First-principles data

## Li4ZnF6 (P-31m)
r2SCAN results
mean atomic volume: 9.1 Å3/atom

## B₂NAs (P4̄m2, no. 115), under 3 GPa
GFN1-xTB (tight binding) results
mean atomic volume: 9.4 Å3/atom

## H in Rh with 1000 ppm of Ir impurities at 150 °C
LDA results
migration energy barrier: 0.557 eV
trap binding energy: -0.00795 eV
log10 of the apparent diffusivity in m²/s: -12.96
base-10 logarithm of the apparent Sieverts coefficient in mol/(m³ Pa^½): 0.128

## MgCdSe₂ (R3̄m, no. 166)
PBE results
ΔH_f: -0.89 eV atom⁻¹

## Bi₂BrI₅ (Cm, no. 8), 2D form, 2-layer stack
PBE+D3(BJ) results
cleavage energy: 0.20 J m⁻²

## half-Heusler HfNiSn (F-43m), at 8 GPa
r2SCAN results
calculated direct band gap: 1.355 eV

## GeSi₃O₈ (P2/m, no. 10), point defect P_O (site 1 of 4), 12.5% P doping
PBEsol+D3(BJ) results
calculated widest band gap in the vicinity of the Fermi level: 0.364 eV
calculated gap between the highest occupied and lowest unoccupied levels: 0.000 eV

## fluorite-type LaH2 (Fm-3m), at 5 GPa
LDA results
mean atomic volume: 13.4 Å3/atom
observed: LaH2 (Fm-3m) at ambient pressure: volume = 15.17 Å³/atom (diffraction)

## ZrSn₂S₆ (C2/m, no. 12)
PET-OMat-S+D3(BJ) (machine-learned potential) results
mean atomic volume: 22.4 Å3/atom

## alpha-gallium nitride, biaxial ε_∥ = -1.5%, (0001) plane
PBEsol results
remark: doubtful
strain component in the direction normal to (0001): 0.767 %

## Al3P2Sb (I-4m2), -0.8% biaxial strain in the (001) plane
GLLB-SC results
remark: doubtful
directionally averaged hole effective mass (harmonic mean): 0.394 m_0

## tetragonal bismuth oxyiodide (P4/nmm, no. 129)
r²SCAN+D4 results
static k value: 62.6